Q: What does DFT-r2SCAN give for Sc2IrCo in Fm-3m?
A: The V/N is 16.2 Å3/atom.

Task: estimate the r2SCAN+rVV10 result for Ta$_{2}$CTe$_{2}$ in P$\bar{3}$m1.
Answer: V/N 19.7 Å3/atom

Q: What does PET-OMat-S (machine-learned potential) give for Mg5Ag6Cd in C2/m?
A: The V/N is 18.7 Å3/atom.

Q: What does DFT-PBEsol give for PbCd2SnSe4 in Pmm2?
A: The V/N is 24.9 Å3/atom.

Task: estimate the r2SCAN+rVV10 result for K$_{2}$PbZn$_{2}$Se$_{4}$ in C2/m.
Answer: V/N 27.2 Å3/atom

Task: estimate the DFT-r2SCAN result for MgPd$_{4}$Au$_{3}$ in I4/mmm.
Answer: V/N 16.0 Å3/atom

Task: estimate the r2SCAN+rVV10 result for RbTlTe in Pnma.
Answer: V/N 39.1 Å3/atom

Task: estimate the DFT-PBEsol result for Sr$_{2}$Ag$_{2}$Bi$_{2}$Se$_{3}$S$_{3}$ in P$\bar{1}$ (2/2 SL).
Answer: V/N 25.2 Å3/atom

Q: What does DFT-PBEsol give for Y3TaO7 in Cmcm?
A: The V/N is 13.0 Å3/atom.
Experimentally, Y3TaO7 (C2221) has a volume of 13.17 Å³/atom (diffraction).

Q: What does r2SCAN+U give for Mn3TiO8 in P63mc?
A: The V/N is 10.4 Å3/atom.

Q: What does DFT-r2SCAN give for La$_{3}$Au$_{3}$Sb$_{4}$ in I$\bar{4}$3d?
A: The V/N is 26.6 Å3/atom.

Task: estimate the DFT-r2SCAN result for ordered Sr$_{0.5}$Ca$_{0.5}$Ge$_{2}$ in Immm.
Answer: V/N 24.6 Å3/atom

Task: estimate the DFT-r2SCAN result for BaAl$_{2}$Ge in Amm2.
Answer: V/N 24.9 Å3/atom

Task: estimate the DFT-r2SCAN result for Ti2MnIr2PdAl2 in P-4m2 (+1.6% biaxial strain in the (001) plane).
Answer: V/N 14.1 Å3/atom

Q: What does rVV10 give for SeOF$_{2}$ (seleninyl fluoride) in P1?
A: The V/N is 16.8 Å3/atom.
When SeOF2 (Pca21) is measured, the volume is 16.44 Å³/atom (diffraction).

Q: What does PET-OMat-S (machine-learned potential) give for MgY$_{2}$GeN$_{4}$ in I$\bar{4}$2m?
A: The V/N is 15.3 Å3/atom.

Task: estimate the DFT-PBEsol result for YScAl2Ge2 in Pm.
Answer: V/N 18.8 Å3/atom

Q: What does DFT-PBEsol give for InAl$_{4}$P$_{2}$As$_{3}$ in R3m?
A: The V/N is 22.8 Å3/atom.

Task: estimate the DFT-HSE06 result for InSI (indium sulfide iodide) in I4$_{1}$/a.
Answer: V/N 40.8 Å3/atom

Task: estimate the r2SCAN+rVV10 result for Tl$_{3}$Np$_{2}$PuSe$_{6}$ in C2/m.
Answer: V/N 30.0 Å3/atom

Task: estimate the r2SCAN+U result for AgCu$_{3}$O$_{4}$ in P4$_{2}$/m.
Answer: V/N 10.9 Å3/atom

Task: estimate the rVV10 result for PbFCl-type bismuth oxybromide.
Answer: V/N 21.7 Å3/atom
As measured, it has a volume of 20.64 Å³/atom (diffraction).

Task: estimate the PET-MAD-S 1.6 (machine-learned potential) result for Rh4Au in I4/m.
Answer: V/N 14.5 Å3/atom

Q: What does DFT-HSE06 give for InB$_{3}$N$_{2}$As$_{2}$ in P3m1?
A: The V/N is 12.2 Å3/atom.